AM05 predicts that famatinite-type As$_{4}$GaIn$_{3}$ ([001] axis strained uniaxially by +1.5%) has a computed E$_{g}$ of 0.00 eV. Measurements on unstrained In0.75Ga0.25As (alloy, F-43m) find a band gap of 0.57 eV (12 K, band-to-band photoluminescence peak).